First-principles data

formula	space group	case	theory	remark	result	measured
In1 Mg3 Pt2	Pn-3m	-	MS-PBEl	-	E_form -0.59 eV per atom	-
MgHgO2	R-3m	Li on Mg's site	r2SCAN with HSE06 band edges	further charges may be stable	ZPL energy for electron capture by the 0 charge state 2.45 eV; Franck–Condon relaxation energy on electron trapping by the 0 charge state 0.46 eV; mean phonon energy Eph for capture of an electron by the 0 charge state 53 meV; Huang–Rhys factor S (lower bound, electron capture, q = 0) 8.6; classical energy barrier to non-radiative electron capture by the defect in charge state 0 2.17 eV; PL band maximum ħω_max for radiative capture of a CBM electron in charge state 0 2.00 eV	-
GaAs/In0.4375Al0.5625As0.0625P0.9375 interface (substrate: GaAs(001))	-	-	HSE06 + SOC	-	valence band step from In0.4375Al0.5625As0.0625P0.9375 to GaAs 0.728 eV; calculated energy gap of GaAs 1.304 eV; calculated energy gap of In0.4375Al0.5625As0.0625P0.9375 2.147 eV	-
Fm-3m BaSe(100) grown on Ibam Ba2ZnAs2(010)	-	-	r2SCAN+rVV10	-	work of separation 0.841 J/m2; shortest nearest-neighbor distance across the interface 3.24 angstrom; interface dipole barrier 0.236 eV	-
Au2 Ca5 Sn1	I4/mcm	-	r2SCAN	-	density of states at the Fermi energy including spin-orbit interaction 0.55 per eV per atom	-
Li3 Mg2 O6 W1	C2/m	-	r2SCAN+U	-	calculated bandgap energy 1.87 eV	-
I4/mmm Y2BiO2(103) grown on Fm-3m Au(111)	-	-	r2SCAN+rVV10	-	work of separation 1.33 J/m2; shortest nearest-neighbor distance across the interface 2.61 angstrom; work function of Y2BiO2 minus that of Au -1.66 eV	-
Bi4O4Se3	Amm2	-	r2SCAN shifted to the HSE06 gap + SOC	-	calculated optical absorption onset relative to Eg 0.52 eV; direct absorption onset at α = 10 μm⁻¹ 1.96 eV; direct contribution to the absorption coefficient at 589 nm 18 per μm; maximum theoretical PV efficiency for a 0.5-micrometer-thick absorber (direct absorption only) 15.6 %	-
Si2ON2	Cmc21	holes	r2SCAN + SOC	-	highest power factor normalised by the relaxation time at 300 K 8.6 ×10¹⁰ W/(m K² s); highest power factor normalised by the relaxation time at 600 K 24 ×10¹⁰ W/(m K² s); highest power factor normalised by the relaxation time at 900 K 36 ×10¹⁰ W/(m K² s)	-
H3 Li3 P2	Pm	-	r2SCAN	doubtful	effective mass of electrons 0.57 m_0	-
Se3 Si1 Te3 Y8	R-3m	neutral Si interstitial (Si_i), 30 atoms per supercell, pure elements as reference	rev-vdW-DF2	doubtful: it includes the strain energy of another functional's geometry	ΔEf -2.79 eV	-
Ni9 Sn1 Zn2	P4/mmm	-	r2SCAN	-	net spin moment with SOC 3.40 μB per formula unit	-
Mn1 Ni1 Si1	Pnma	-	r2SCAN	-	bulk elastic modulus 156 GPa	-
Ba2YGeTe5	Cmc21	-	r2SCAN+rVV10	-	barium 5p occupation number per atom 6.0; normalized first moment of the occupied Ba 5p projected density of states about EF -13.78 eV; yttrium 4d occupation number per atom 1.8; germanium 4s occupation number per atom 1.6; normalized first moment of the occupied Ge 4s projected density of states about EF -8.80 eV; germanium 4p occupation number per atom 2.4	-
Al1 B1 Ca1 O4	Ccc2	-	HSE06	-	V/N 13.0 Å³ per atom	volume = 12.89 Å³/atom (diffraction)
Au2 Mo1 O6 Ru1	P3	-	r2SCAN+U	the magnetic order is undecided	largest atomic magnetic moment 1.52 Bohr magnetons; μ0M 0.06 T; absolute spin polarisation at the Fermi level 13 %	-
Mg1 Rh2 Sr2	Immm	-	r2SCAN	-	rhodium 4d occupation number per atom 9.0; normalized first moment of the occupied Rh 4d projected density of states about EF -1.56 eV	-
Ti4Mo3Al9	P4/mmm	neutral Ti vacancy (site 3 of 3), 32-atom cell, from the pure elements	vdW-DF-cx	doubtful: it includes the strain energy of another functional's geometry	ΔEf 1.73 eV	-
Dy1 P2 Pt8	C2/m	-	r2SCAN	-	density of states at the Fermi level 0.40 per eV per atom	-
ordered AuIn0.5Ga1.5	P-4m2	-	r2SCAN	-	density of states at the Fermi energy including spin-orbit interaction 0.30 per eV per atom	-
Ag1 Cd1 F3	Pm-3m	-	PBEsol	-	bulk elastic modulus 72 GPa	-
Ce1 O5 Te1	C2/c	element: O, face: (0 1 0)	r2SCAN	-	E_f(V_O) at the surface 0.31 eV	-
Cs1 Cu1 K4 O2 Se1	P4/mmm	As atom occupying an O lattice site (As_O), 1/8 substitution	r2SCAN	-	calculated largest energy gap near the Fermi level 1.177 eV; calculated E_gap (HOMO-LUMO) 0.000 eV	-
Tl2FeCl3F	Immm	-	HSE06	-	calculated Eg (direct) 2.75 eV; calculated electronic band gap Eg with SOC included 2.49 eV	-